Simulation summary

Cu2VTe4 (space group P-42m) by rVV10 → cell volume per atom 28 Å³ per atom
monoclinic Ga3AlN2As2 (space group #8) by MS-PBEl → cell volume per atom 17 Å³ per atom
TaNbW2 (space group Pmmm), -1.5% biaxial strain in the (001) plane by vdW-DF-cx → cell volume per atom 16 Å³ per atom
monoclinic InSb2Se4Br (space group #12) by SCAN → cell volume per atom 28 Å³ per atom [experiment: volume 27.35 Å³/atom (293 K, diffraction)]